DFT results

When LaHfTaO6 in P-31c is calculated with HSE, the calculated band gap is 6.02 eV. We ran HSE on Pa2NHTe2 in Ibam and found that its calculated band gap is 0.36 eV. We ran HSE on rock-salt BaS and found that its calculated band gap is 3.13 eV. In experiments on it, the band gap is 3.8 eV (rock salt, indirect). We ran HSE on Cs2TlCeF6 in Fm-3m and found that its calculated band gap is 3.91 eV. We ran HSE on RhB in P63/mmc and found that its calculated band gap is 0.00 eV. We ran WC on LiAsF6 in R-3 and found that its calculated band gap is 4.76 eV. We ran HSE on CsK2ZnF6 in P21/c and found that its calculated band gap is 1.01 eV. When BaHfF6 in Fm-3m is calculated with HSE, the calculated band gap is 9.11 eV. We ran HSE on NaAs4O6At in P6/mmm and found that its calculated band gap is 3.30 eV. We ran HSE on (PH4)Cl·3HF in P1 and found that its calculated band gap is 7.09 eV. When LaHfVO5 in Pca21 (no spin) is calculated with r²SCAN, the calculated band gap is 0.68 eV. When Sr2SnO4 in Cmce (-3% biaxial strain in the (100) plane, other dimensions held) is calculated with GGA-PBEsol, the calculated band gap is 3.52 eV. Measurements on unstrained Sr2SnO4 (Cmce) find an optical gap of 4.6 eV (roughly, at an unstated temperature, by optical absorption). When BaYCuO3 in Cmcm is calculated with HSE, the calculated band gap is 4.28 eV. We ran GGA-PBEsol on Sr3YZn4 in P4/mmm and found that its calculated band gap is 0.00 eV. When Mg2Cd3Se2Te3 in Imm2 is calculated with GGA-PBEsol, the calculated band gap is 1.02 eV. When Ca2MnNi2 in C2/m is calculated with r²SCAN, the calculated band gap is 0.00 eV.